YAuO₂ in P6₃/mmc (-1.5% uniaxial strain along [11-20]) was studied in HSE06@PBE, where its computed smallest direct gap equals 3.386 eV.

Within DFT (LDA), rhombohedral elemental selenium in R3̄ (at 8 GPa) (remark: doubtful: the gap is so narrow that the bands may be crossed or inverted) is found to have a computed smallest direct gap of 0.281 eV. Experimentally, Se (P3221) at ambient pressure has a smallest direct gap of 1.95 eV (at an unstated temperature).

Within SG4, Cs3Na3Sb2 in P3m1 (on the lattice of Cs3Na3Bi2) is found to have a computed smallest direct gap of 0.250 eV.

Al₃BN₂P₂ in P4̄m2 (at 4 GPa) was studied in PBE0-1/3, where its computed smallest direct gap equals 2.439 eV.

Ag₂GeSTe₂ in Cmc2₁ (+1.6% uniaxial strain along [100], other dimensions held) was studied in hybrid DFT (HSE06), where its computed smallest direct gap equals 0.858 eV and its median photon energy hν for optical transitions equals 3.692 eV.

Within DFT (r2SCAN), gallium orthoniobate (GaNbO₄) in C2/m (+4.5% biaxial strain in the (001) plane, other dimensions held) is found to have a computed smallest direct gap of 3.957 eV.

Within QSGW, MgHgS2 in R-3m is found to have a computed smallest direct gap of 4.035 eV.

InGa₂Al₂N₅ (110) in I4mm (8.6 Å film) was studied in HSE12, where its computed smallest direct gap equals 2.603 eV.

MgZn₅S₃Se₃ in P3m1 (-1.2% biaxial strain in the (0001) plane) was studied in hybrid DFT (HSE06), where its computed smallest direct gap equals 2.801 eV.

CdZn₄S₄Te in R3m was studied in TASK, where its computed smallest direct gap equals 1.535 eV.

GaAl₄B₃P₈ in Cm was studied in HSE06@PBE, where its computed smallest direct gap equals 1.658 eV.

CaAgTeF in P4/nmm (-0.5% uniaxial strain along [001]) was studied in hybrid DFT (HSE06), where its computed smallest direct gap equals 2.174 eV, its E_strained − E_unstrained equals 0.113 meV/atom and its tension-positive uniaxial stress equals -0.255 GPa.

NaCu₂VS₄ in P4̄2m (on the lattice of NaCu2VSe4) was studied in DFT (r2SCAN), where its computed smallest direct gap equals 1.295 eV.

Within hybrid DFT (HSE06), BaCeN2 in P63/mmc is found to have a computed smallest direct gap of 1.639 eV.

Within hybrid DFT (HSE06), CdZn₂Se₃ in P3m1 (on the lattice of CdZn2S3) is found to have a computed smallest direct gap of 2.053 eV.

NaICl₂ in C2/c (+2% biaxial strain in the (001) plane, other dimensions held) was studied in PBE0, where its computed smallest direct gap equals 3.454 eV, its E_strained − E_unstrained equals 2.138 meV/atom and its average in-plane stress (σ_xx + σ_yy)/2 (tensile > 0) equals 0.501 GPa.